First-principles data

[r²SCAN+SOC] Lu(SeO₃)F [P2₁/m, monoclinic], hole carriers: largest ratio of power factor to scattering time at 300 K = 15 ×10¹⁰ W/(m K² s), largest ratio of power factor to scattering time at 600 K = 31 ×10¹⁰ W/(m K² s), largest ratio of power factor to scattering time at 900 K = 39 ×10¹⁰ W/(m K² s)
[HSE06] PbFe₂O₄ [P1, triclinic]: atomic volume = 17 Å³/atom
[r2SCAN] Cs₂Li₂RhO₄ [Immm, orthorhombic]: maximum local spin moment = 0.583 Bohr magnetons
[r2SCAN] Ta₅Mo₄ [P-3m1, trigonal]: C11 = 307 GPa, C12 = 201 GPa, C13 = 185 GPa, C33 = 345 GPa, C44 = 90.3 GPa, C14 = -26.5 GPa
[r²SCAN with HSE06 band edges] ordered CaHf₀.₅Zr₀.₅O₃ [P2₁/c, monoclinic], H in an interstitial position, under the most favorable growth conditions for the defect (remark: further charges may be stable): formation energy with the Fermi level at midgap = 0.90 eV
[r2SCAN] ScCo6Al5 [Cmmm]: highest spin moment in any atom-centred sphere = 0.66 Bohr magnetons
[GW (G0W0 from r²SCAN)] AgCNS [C2/c], -3% uniaxial strain along [100]: computed bandgap = 3.9 eV [lab value: AgCNS (C2/c): band gap 3.4 eV (powder, nanostructure, diffuse reflectance)]
[r²SCAN+rVV10] SrLa₆OsI₁₂ [R-3, rhombohedral]: formation energy per atom = -1.6 eV/atom